r²SCAN, quasi-harmonic to first order, at constant pressure gives IrBaSbF (space group P4/mmm, No. 123) a heat capacity at constant pressure at 300 K (r2SCAN) of 97.6 J/(mol K).
PBEsol, quasi-harmonic to first order, at constant pressure, with the electrons' part, if any predicts that Pa2Os3Al9 (space group Cmcm) has a Cp at 300 K (PBEsol) of 318 J/(mol K).
PBEsol, quasi-harmonic to first order, at constant pressure predicts that SmB2C2 (space group P4/mbm, No. 127) has a Cp at 300 K (PBEsol) of 72.5 J/(mol K).
Measurements on MgAgSb (F-43m) find a linear thermal expansion coefficient of 21 10⁻⁶/K (300 to 693 K, high-temperature powder X-ray diffraction). PBEsol gives MgAgSb (magnesium silver antimonide) (space group F-43m, No. 216) a linear CTE α_avg (300 K) of 16.18 ppm/K, an average Grüneisen parameter at 300 K of 1.844, an isobaric heat capacity at 300 K of 74.31 J/(mol K) and a S_298.15 of 118.14 J/(mol K).
r²SCAN+rVV10, harmonic gives SbO2F (space group Pnma, No. 62) a ratio of the frequencies just above and just below the lowest phonon gap in r2SCAN (1 for a gapless spectrum) of 1.01, a zero-point energy (ZPE) calculated with r2SCAN of 71.2 meV atom⁻¹ and a r2SCAN vibrational entropy at 298 K of 75.6 J/(mol K).
PBEsol, harmonic predicts that SrTa2O9B2 (space group R32, No. 155) has a PBEsol vibrational entropy S_vib at 298 K of 252 J/(mol K) and a constant-volume heat capacity at 298 K (PBEsol, harmonic approximation) of 237 J/(mol K).
PET-OMAD-S (machine-learned potential) gives Heusler InCu2Sc a lowest q = 0 optical phonon frequency ν_opt (minus sign if imaginary) of 118.6 1/cm, a linear CTE α_avg (300 K) of 16.64 ppm/K, an average Grüneisen parameter at 300 K of 2.012, an isobaric heat capacity at 300 K of 98.12 J/(mol K) and a S_298.15 of 146.60 J/(mol K).
Measurements on NaI (Fm-3m) find a linear thermal expansion coefficient of 44.7 10⁻⁶/K (cubic, single crystal), a Grüneisen parameter of 1.9 (298.15 K, thermodynamic), a heat capacity of 52.1 J/(mol K) (298 K) and a standard entropy of 98.53 J/(mol K) (298 K). PET-OMAD-S (machine-learned potential) gives NaCl-type sodium iodide (NaI) a linear CTE α_avg (300 K) of 44.44 ppm/K, an average Grüneisen parameter at 300 K of 1.692, an isobaric heat capacity at 300 K of 52.32 J/(mol K) and a S_298.15 of 99.28 J/(mol K).
PET-OMAD-S (machine-learned potential) predicts that InB3P4 (space group I-42m, No. 121) has a lowest q = 0 optical phonon frequency ν_opt (minus sign if imaginary) of 157.3 1/cm, a linear CTE α_avg (300 K) of 3.014 ppm/K, an average Grüneisen parameter at 300 K of 0.566, an isobaric heat capacity at 300 K of 142.08 J/(mol K) and a S_298.15 of 127.84 J/(mol K).
Experiment gives SiO2 (cristobalite (low-temperature form), P41212) at ambient pressure a heat capacity of 10.56 cal/(mol K) (298 K). Experiment gives SiO2 (α) at ambient pressure a Grüneisen parameter of 0.7. Experiment gives SiO2 (α-cristobalite, P41212) at ambient pressure a linear thermal expansion coefficient of 12.5 10⁻⁶/K (293 to 373 K) and a standard entropy of 43.4 J/(mol K) (298 K). PET-OMAD-S (machine-learned potential) gives alpha-cristobalite SiO2 (space group P41212) (at 1.5 GPa) a lowest q = 0 optical phonon frequency ν_opt (minus sign if imaginary) of 57.22 1/cm, a linear CTE α_avg (300 K) of 17.94 ppm/K, an average Grüneisen parameter at 300 K of 0.507, an isobaric heat capacity at 300 K of 45.54 J/(mol K) and a S_298.15 of 45.12 J/(mol K).
PBEsol, harmonic predicts that SnZrTe (space group P4/nmm, No. 129) (element: Te) has an upper bound over lower bound of the lowest phononic bandgap from DFT-PBEsol (taken as 1 without a gap) of 1, a phonon zero-point energy (ZPE) with the PBEsol functional of 25.5 meV atom⁻¹, a PBEsol vibrational entropy S_vib at 298 K of 111.6 J/(mol K), a PBEsol tellurium phonon band center of 118 1/cm, a Te-sublattice mean force constant with the PBEsol functional of 112 N/m and a 1D u_rms (Te, 0 K, PBEsol) of 0.0349 angstrom.
As measured, LiBr (Fm-3m) has a linear thermal expansion coefficient of 50 10⁻⁶/K (NaCl type), a Grüneisen parameter of 1.94 (NaCl structure, from thermal data), a heat capacity of 49.059 J/(mol K) (298.15 K, from polynomial fit to data) and a standard entropy of 74.27 J/(mol K) (298.15 K). PBEsol predicts that rock salt lithium bromide (LiBr) (space group Fm-3m, No. 225) has a linear CTE α_avg (300 K) of 43.88 ppm/K, an average Grüneisen parameter at 300 K of 1.928, an isobaric heat capacity at 300 K of 50.70 J/(mol K) and a S_298.15 of 72.06 J/(mol K).
a learned potential, harmonic, on a structure that the potential relaxed and DFT didn't predicts that Zn2BeNi2 (space group I4/mmm, No. 139) (element: Be) has an upper-to-lower edge frequency ratio of the lowest phonon band gap (machine-learning potential, 1 if no gap) of 1.82, a zero-point energy from a machine-learned potential of 42.8 meV atom⁻¹, a vibrational entropy at 298 K from a machine-learning potential of 137.0 J/(mol K), a beryllium phonon band centre from a machine-learned interatomic potential of 452 1/cm and a 1D u_rms (Be, 298 K, ML potential) of 0.088 angstrom.
PBEsol, quasi-harmonic to first order, at constant pressure, with the electrons' part, if any predicts that Mg2Cu2Se2S (space group R3m, No. 160) has a Cp at 300 K (PBEsol) of 170.8 J/(mol K).
When NaH (Fm-3m) is measured, the linear thermal expansion coefficient is 64 10⁻⁶/K (300 to 673 K), the heat capacity is 36.39 J/(mol K) (298 K) and the standard entropy is 40 J/(mol K) (cubic, 298 K). PBEsol gives NaCl-type sodium hydride (NaH) (remark: doubtful) a linear CTE α_avg (300 K) of 34.75 ppm/K, an average Grüneisen parameter at 300 K of 1.221, an isobaric heat capacity at 300 K of 35.56 J/(mol K) and a S_298.15 of 37.98 J/(mol K).
PET-OMat, harmonic, on a structure that the potential relaxed and DFT didn't gives Mn5O8 (space group R-3m) an upper-to-lower edge frequency ratio of the lowest phonon band gap (machine-learning potential, 1 if no gap) of 1.02, a zero-point energy from a machine-learned potential of 68.4 meV atom⁻¹ and a vibrational entropy at 298 K from a machine-learning potential of 218 J/(mol K).
PBEsol, quasi-harmonic to first order, at constant pressure predicts that Ta2CAs (space group P63/mmc, No. 194) has a Cp at 300 K (PBEsol) of 85.2 J/(mol K).
a learned potential, harmonic, at constant volume, on a structure that the potential relaxed and DFT didn't gives SrCsAs (space group P4/nmm, No. 129) (element: Sr) a harmonic phonon heat capacity at 298 K calculated with a machine-learned potential of 73.2 J/(mol K).
PET-OMAD-S (machine-learned potential) gives In4SbAs3 (space group P-43m) a linear CTE α_avg (300 K) of 6.479 ppm/K, an average Grüneisen parameter at 300 K of 0.740, an isobaric heat capacity at 300 K of 192.16 J/(mol K) and a S_298.15 of 324.56 J/(mol K).
a learned potential, quasi-harmonic to first order, at constant pressure, on a structure that the potential relaxed and DFT didn't gives Ca5Ge3 (space group I4/mcm) a Cp at 300 K (MLIP) of 194.4 J/(mol K).
r²SCAN+U, harmonic, at constant volume gives PbV2O7 (space group R-3) a vibrational heat capacity Cv at 298 K from r2SCAN+U harmonic phonons of 184 J/(mol K).
a learned potential, harmonic, at constant volume, on a structure that the potential relaxed and DFT didn't predicts that Li8Sb3 (space group Immm, No. 71) has a harmonic phonon heat capacity at 298 K calculated with a machine-learned potential of 243 J/(mol K).
self-consistent phonons (a learned potential corrected by r²SCAN, on DFT's structure as the potential relaxed it when warm) predicts that ZnRh3Ta3Sb2 (space group Imm2, No. 44) (temperature: 300) has a SCPH vibrational entropy S_vib at 300 K (r2SCAN-corrected potential) of 298.8 J/(mol K), a lowest temperature of dynamical stability from SCPH with an r2SCAN-corrected MLIP of 0.0 K and an anharmonicity measure σ^A at 300 K without zero-point motion (SCPH, r2SCAN-corrected potential) of 0.14.
Experimentally, CdF2 (Fm-3m) has a linear thermal expansion coefficient of 22 10⁻⁶/K (fluorite, single crystal, 295 K), a Grüneisen parameter of 2.447 (fluorite, 295 K), a heat capacity of 66.99 J/(mol K) (fluorite, 295 K) and a standard entropy of 77.4 J/(mol K) (single crystal, 298 K). LDA predicts that cubic cadmium fluoride (CdF2) has a lowest q = 0 optical phonon frequency ν_opt (minus sign if imaginary) of 239.3 1/cm, a linear CTE α_avg (300 K) of 15.36 ppm/K, an average Grüneisen parameter at 300 K of 1.984, an isobaric heat capacity at 300 K of 68.31 J/(mol K) and a S_298.15 of 79.71 J/(mol K).